{"formula": "Tl3PbNbO5", "sg": "Cm", "xc": "r2SCAN+rVV10", "theoretical density [g cm⁻³]": 9.47, "decomposition energy (negative if stable) [meV per atom]": -5, "cohesive energy of the solid [eV atom⁻¹]": 4.77}
{"formula": "U2IrGe2", "sg": "C2/m", "case": "no spin", "xc": "r²SCAN", "theoretical density [g cm⁻³]": 13.70, "cohesive energy of the solid [eV atom⁻¹]": 5.58, "D(E_F) [per eV per atom]": 2.224}
{"formula": "orthorhombic perovskite barium titanate", "xc": "r2SCAN+rVV10", "theoretical density [g cm⁻³]": 6.04, "decomposition energy (negative if stable) [meV per atom]": -48, "cohesive energy of the solid [eV atom⁻¹]": 6.63, "expt.": "BaTiO3 (phase not stated): density = 6.02 g/cm³ (with 0.45 wt% Fe2O3)"}
{"formula": "Rb₂NiCrCl₆", "sg": "I4/mmm, #139", "xc": "r2SCAN+U+rVV10", "theoretical density [g cm⁻³]": 3.45, "decomposition energy (negative if stable) [meV per atom]": 50}
{"formula": "BiMnF₈", "sg": "C2, #5", "xc": "r2SCAN+U+rVV10", "theoretical density [g cm⁻³]": 5.20, "decomposition energy (negative if stable) [meV per atom]": 92}
{"formula": "CaPdCd", "sg": "Pnma, #62", "xc": "r²SCAN", "theoretical density [g cm⁻³]": 6.42, "decomposition energy (negative if stable) [meV per atom]": -17, "cohesive energy of the solid [eV atom⁻¹]": 3.05, "D(E_F) [per eV per atom]": 0.40}
{"formula": "Ca₂NiHg", "sg": "Cmcm, #63", "xc": "r²SCAN", "theoretical density [g cm⁻³]": 5.58, "cohesive energy of the solid [eV atom⁻¹]": 2.61, "D(E_F) [per eV per atom]": 0.693}
{"formula": "CaMg₂Cd₂", "sg": "P4/mbm, #127", "xc": "GGA-PBE", "theoretical density [g cm⁻³]": 4.15, "decomposition energy (negative if stable) [meV per atom]": 79, "cohesive energy of the solid [eV atom⁻¹]": 1.42, "D(E_F) [per eV per atom]": 0.49}
{"formula": "Lu₂Ru₃Zn", "sg": "P6₃/mmc, #194", "xc": "r²SCAN", "theoretical density [g cm⁻³]": 11.59, "decomposition energy (negative if stable) [meV per atom]": 21, "cohesive energy of the solid [eV atom⁻¹]": 5.22, "D(E_F) [per eV per atom]": 0.77}
{"formula": "Pt2In3", "sg": "P-3m1", "xc": "r²SCAN", "theoretical density [g cm⁻³]": 12.13, "decomposition energy (negative if stable) [meV per atom]": 14, "cohesive energy of the solid [eV atom⁻¹]": 4.31, "D(E_F) [per eV per atom]": 0.21}
{"formula": "pilsenite (Bi₄Te₃)", "xc": "r2SCAN+rVV10", "theoretical density [g cm⁻³]": 8.35, "decomposition energy (negative if stable) [meV per atom]": -8, "cohesive energy of the solid [eV atom⁻¹]": 2.73, "D(E_F) [per eV per atom]": 0.02, "expt.": "density = 8.45 g/cm³ (pilsenite)"}
{"formula": "rhombohedral double perovskite Ba₂BiSbO₆", "xc": "r²SCAN", "theoretical density [g cm⁻³]": 7.41, "decomposition energy (negative if stable) [meV per atom]": -50, "cohesive energy of the solid [eV atom⁻¹]": 4.83}
{"formula": "CsC₇P", "sg": "C2/m, #12", "xc": "r2SCAN+rVV10", "theoretical density [g cm⁻³]": 3.06, "decomposition energy (negative if stable) [meV per atom]": 103, "cohesive energy of the solid [eV atom⁻¹]": 6.52, "D(E_F) [per eV per atom]": 0.03}
{"formula": "Ba₂Pb", "sg": "Fm3̄m, #225", "xc": "GGA-PBE", "theoretical density [g cm⁻³]": 5.17, "decomposition energy (negative if stable) [meV per atom]": 69, "cohesive energy of the solid [eV atom⁻¹]": 2.73, "D(E_F) [per eV per atom]": 0.20}
{"formula": "RbPd4S2", "sg": "Cmmm", "xc": "r2SCAN+rVV10", "theoretical density [g cm⁻³]": 7.07, "decomposition energy (negative if stable) [meV per atom]": 34, "cohesive energy of the solid [eV atom⁻¹]": 4.05, "D(E_F) [per eV per atom]": 0.78}
{"formula": "Sr₂PCl", "sg": "R3̄m, #166", "xc": "r²SCAN", "theoretical density [g cm⁻³]": 3.34, "decomposition energy (negative if stable) [meV per atom]": -35, "cohesive energy of the solid [eV atom⁻¹]": 4.02}
{"formula": "Yb₄Rh₇As₆", "sg": "Im3̄m, #229", "xc": "r²SCAN", "theoretical density [g cm⁻³]": 10.73, "decomposition energy (negative if stable) [meV per atom]": -47, "cohesive energy of the solid [eV atom⁻¹]": 4.73, "D(E_F) [per eV per atom]": 1.45}
{"formula": "Mn₂Co₆H", "sg": "Fm3̄m, #225", "xc": "r²SCAN", "theoretical density [g cm⁻³]": 8.07, "cohesive energy of the solid [eV atom⁻¹]": 4.07, "D(E_F) [per eV per atom]": 0.56}
{"formula": "SrAu", "sg": "Fm3̄m, #225", "xc": "r²SCAN", "theoretical density [g cm⁻³]": 7.39, "cohesive energy of the solid [eV atom⁻¹]": 3.32, "D(E_F) [per eV per atom]": 1.038}
{"formula": "Li2IrH7", "sg": "P-42m", "xc": "r2SCAN+D4", "theoretical density [g cm⁻³]": 4.33, "decomposition energy (negative if stable) [meV per atom]": 25}
{"formula": "TlAgTe₂", "sg": "R3̄m, #166", "xc": "GGA-PBE", "theoretical density [g cm⁻³]": 8.10, "decomposition energy (negative if stable) [meV per atom]": 83, "cohesive energy of the solid [eV atom⁻¹]": 2.42, "D(E_F) [per eV per atom]": 0.78}
{"formula": "Ti2TcRh", "sg": "Fm-3m", "xc": "GGA-PBEsol", "theoretical density [g cm⁻³]": 8.59, "D(E_F) [per eV per atom]": 0.33}
{"formula": "Cu2IBr", "sg": "P3m1", "xc": "r2SCAN+D4", "theoretical density [g cm⁻³]": 5.71, "decomposition energy (negative if stable) [meV per atom]": 42}
{"formula": "Ba₃LaRhO₆", "sg": "R3̄c, #167", "xc": "r²SCAN", "theoretical density [g cm⁻³]": 6.74, "decomposition energy (negative if stable) [meV per atom]": -50, "cohesive energy of the solid [eV atom⁻¹]": 5.64}
{"formula": "Li₇B₂", "sg": "Pmmn, #59", "xc": "r²SCAN", "theoretical density [g cm⁻³]": 0.80, "decomposition energy (negative if stable) [meV per atom]": 25, "cohesive energy of the solid [eV atom⁻¹]": 2.69, "D(E_F) [per eV per atom]": 0.31}
{"formula": "Sr2Sn3Bi3", "sg": "R-3m", "xc": "r²SCAN", "theoretical density [g cm⁻³]": 7.87, "decomposition energy (negative if stable) [meV per atom]": 121, "cohesive energy of the solid [eV atom⁻¹]": 2.93, "D(E_F) [per eV per atom]": 0.44}
{"formula": "KLiSeO₄", "sg": "Cc, #9", "xc": "r²SCAN", "theoretical density [g cm⁻³]": 2.97, "decomposition energy (negative if stable) [meV per atom]": -10, "cohesive energy of the solid [eV atom⁻¹]": 3.90}
{"formula": "La₂BeO₄", "sg": "Pnma, #62", "xc": "r²SCAN", "theoretical density [g cm⁻³]": 5.55, "decomposition energy (negative if stable) [meV per atom]": 127, "cohesive energy of the solid [eV atom⁻¹]": 6.64}
{"formula": "LaAuO", "sg": "R3̄m, #166", "xc": "r2SCAN+rVV10", "theoretical density [g cm⁻³]": 9.25, "cohesive energy of the solid [eV atom⁻¹]": 5.96}
{"formula": "La₂PtO₂", "sg": "P3̄m1, #164", "xc": "r²SCAN", "theoretical density [g cm⁻³]": 8.31, "cohesive energy of the solid [eV atom⁻¹]": 6.62}
{"formula": "CeRuGa2", "sg": "Cmcm", "xc": "GGA-PBE", "theoretical density [g cm⁻³]": 8.37, "decomposition energy (negative if stable) [meV per atom]": -11, "cohesive energy of the solid [eV atom⁻¹]": 4.70, "D(E_F) [per eV per atom]": 0.61}
{"formula": "RbLaO2", "sg": "R-3m", "xc": "GGA-PBEsol", "theoretical density [g cm⁻³]": 5.510, "average nearest-neighbour interatomic distance [angstrom]": 2.578, "lattice parameter along the a axis [angstrom]": 3.714, "c [angstrom]": 19.41, "average distance from the O site to its 3 nearest neighbors [angstrom]": 2.447, "expt.": "a = 3.739, c = 19.64 Å (diffraction)"}